First-principles data

Cs2CdPb (Cmcm) by HSE06+D3 => bulk modulus K at the HSE06 level 13 GPa, elastic shear modulus μ at the HSE06 level 6 GPa, Young's modulus E from the HSE06 hybrid functional 15 GPa, average sound speed v_avg 1.14 km s⁻¹, minimum single-crystal shear modulus G_min 2.6 GPa
ZrNp3Na3S8 (R-3m, rhombohedral) by r²SCAN => local magnetic moment on Np 3.62 μB, local magnetic moment on Zr 0.08 μB
GePo3O8 (Ia-3) by HSE06, of the electrons alone, at long wavelengths => index of refraction 2.279, double refraction 0.000
AlGaTe3 (Cc, monoclinic), Te_{Al} center, growth conditions most conducive to defect formation by r²SCAN+rVV10 with HSE06 band edges (remark: further charges may be stable) => formation energy at the VBM for charge state +2 1.51 eV, formation energy at the VBM for charge state +1 1.09 eV, formation energy at the VBM for charge state 0 1.41 eV, formation energy at the VBM for charge state -1 2.05 eV, formation energy at the VBM for charge state -2 3.41 eV, formation energy at the VBM for charge state -3 4.76 eV
Pt5Rh4Ru (P4/mmm, tetragonal), 99Ru Mössbauer spectroscopy by r²SCAN => isomer shift (IS) at the Ru site relative to Ru metal -0.26 mm/s, Mössbauer quadrupole coupling of ruthenium -0.06 mm/s, Vzz(Ru) -0.77 ×10²¹ V/m², ηQ(Ru) 0.00
Pt3Se2 (R32, rhombohedral) by HSEsol => elastic stiffness c33 250.0 GPa, elastic stiffness c44 18.97 GPa, νH 0.391, aggregate compressional wave velocity VP 3.730 km s⁻¹, S-wave velocity of the polycrystalline material 1.577 km s⁻¹, elastic Debye temperature θD 202.1 K
ZnAsF5 (C2/c, monoclinic) by r²SCAN => F 2p orbital occupancy per atom 5.6, mean energy of the filled fluorine 2p states measured from the valence band edge -3.36 eV
TlCaCrCl6 (P-31c) by r²SCAN+U+rVV10 => Vzz(Tl) -3.33 ×10²¹ V/m², ηQ(Tl) 0.00, Vzz(Ca) 1.40 ×10²¹ V/m², ηQ(Ca) 0.00, abs(CQ) for Ca 1.39 MHz, highest zero-field quadrupole resonance frequency of the Ca nuclei 0.297 MHz
(11-20) PdBaAs surface (P-6m2, hexagonal), 4.3 Å thin film by r²SCAN => specific surface energy 0.83 J/m2
Co6MgP4 (P-6m2, hexagonal) by r²SCAN => formation energy from the elements -0.54 eV atom⁻¹
K2NiF4-type dicalcium silicate (I4/mmm, tetragonal) by r²SCAN => rms displacement of Ca along c at 298 K 0.061 Å, √⟨u_⊥c²⟩ of Ca at 298 K 0.071 Å, rms displacement of Si along c at 298 K 0.055 Å, √⟨u_⊥c²⟩ of Si at 298 K 0.052 Å, rms displacement of O along c at 298 K 0.069 Å, √⟨u_⊥c²⟩ of O at 298 K 0.071 Å
AlV4C2 (Cmcm, orthorhombic) by r²SCAN => V 3d orbital occupancy per atom 3.9, occupied V 3d band center relative to the Fermi level -2.49 eV, Al 3p orbital occupancy per atom 2.4, occupied Al 3p band center relative to the Fermi level -3.03 eV, C 2p orbital occupancy per atom 3.3, occupied C 2p band center relative to the Fermi level -4.39 eV
Co7Si (Fm-3m), Al substituting for Si, 1 in 4 by GGA-PBEsol => a 6.934 Å, average bond length at the dopant site (12 nearest neighbors) 2.484 Å, change in cell volume per atom 0.734 %
RuMn2MgC (P4/mmm, tetragonal) by r²SCAN => net magnetization 0.00 μB per atom
BeCs2Cl4 (Pnma, orthorhombic) by r²SCAN+rVV10 => bulk modulus K 18 GPa
AcHICl (R3m, rhombohedral) by r²SCAN+rVV10 => electron effective mass in the ab plane 0.59 m0, effective mass of electrons along the crystallographic c axis 1.3 m0
SnNb5Ge2 (I4/mcm, tetragonal) by r²SCAN => unscreened Drude plasma frequency ħω_p 3.65 eV, minimum unscreened plasma energy over polarizations 3.40 eV, energy of the lowest plasmon mode 19.44 eV, opaque-surface solar absorptance α_sol 44 %, luminous transmittance T_lum for a 10 nm thin film 26 %, width of the energy range where the principal components of Re ε differ in sign 0.00 eV
In0.6875Ga0.3125As/In0.5625Ga0.4375P0.5625Sb0.4375 on In0.6875Ga0.3125As(001) by HSE06 with spin–orbit coupling => conduction band offset Ec(second layer) − Ec(first layer) 0.568 eV, valence band offset Ev(first layer) − Ev(second layer) -0.215 eV, calculated Eg(first layer) 0.457 eV, calculated Eg(second layer) 0.810 eV
LuNaK2P2 (Ibam, orthorhombic) by r²SCAN+rVV10 => hole effective mass along the c axis 0.65 m0, hole eff. mass (a direction) 1.1 m0, b-axis hole effective mass 34 m0
Tl2ScPaTe4 (P2/m) by r²SCAN+rVV10 => distance between the nearest scandium and tellurium atoms 2.98 Å, distance between the nearest protactinium and tellurium atoms 3.09 Å, distance between the nearest thallium and tellurium atoms 3.36 Å
TbKTe4 (P4/nbm, tetragonal) by HSE (remark: 4f moments left out) => net magnetization 0.00 μB per atom
hafnon (hafnium silicate), temperature: 300 by Boltzmann equation in r²SCAN => directionally averaged lattice thermal conductivity κL at 300 K from the r2SCAN phonon BTE 20.27 W m-1 K-1, smallest eigenvalue of the κL tensor at 300 K (r2SCAN-BTE) 19.29 W m-1 K-1, lattice thermal conductivity anisotropy ratio κ_max/κ_min at 300 K (BTE, r2SCAN) 1.15, mean relative phonon linewidth at 300 K (BTE, r2SCAN) 1.00 %, r2SCAN BTE coherent share of κ_lat at 300 K 1.60 % [experiment: thermal conductivity = 11 W/(m K) (polycrystal, 295 K)]
junction between InxGa1−xAs (x = 0.125) and InxGa1−xP (x = 0.5), coherently strained to (001)-oriented In0.125Ga0.875As by HSE06 with spin–orbit coupling => conduction band offset Ec(second layer) − Ec(first layer) 0.338 eV, valence band offset Ev(first layer) − Ev(second layer) 0.447 eV, calculated Eg(first layer) 1.05 eV, calculated Eg(second layer) 1.84 eV
rhombohedral yttrium oxyfluoride by r²SCAN => rms vibrational amplitude of yttrium along a single axis at T = 298 K 0.063 Å, rms vibrational amplitude of oxygen along a single axis at T = 298 K 0.074 Å, rms vibrational amplitude of fluorine along a single axis at T = 298 K 0.088 Å
Sr2BaAs4 (Fdd2, orthorhombic) by r²SCAN+rVV10 => √⟨u_a²⟩ of As at 298 K 0.111 Å, root mean square displacement (RMSD) of As along the crystallographic b axis at 298 K 0.104 Å, rms displacement of As along c at 298 K 0.105 Å
SnHg2Se4 (I-4, tetragonal) by r²SCAN and r²SCAN+rVV10 => optical permittivity ε_opt 9.52, ε0 − ε∞ 7.66, index of refraction 3.09, double refraction 0.064, reflectance R (hν < Eg) 0.261, electronic polarizability αe 34.8 Å³ per formula unit
C11H21N3 (Cc, monoclinic) by HSE => calculated band gap 4.51 eV
Ca2PdNbO6 (P21/m) by r²SCAN => formation energy from the elements -2.52 eV atom⁻¹
Ni5Pd (Cmmm) by r²SCAN => Re(ε) at 633 nm -17, imaginary part of the dielectric function at 633 nm 22
K3TcO3 (Cmcm) by r²SCAN => hull distance 0.0 meV atom⁻¹, cohesive energy 4.02 eV atom⁻¹, calculated density 3.07 g/cc
PtNiW2 (Pmmm, orthorhombic) by r²SCAN+rVV10 => formation energy from the elements -0.04 eV atom⁻¹
Pt12Ni12Si22BAs (P1, triclinic) by r²SCAN => atomic volume 13.5 A^3/atom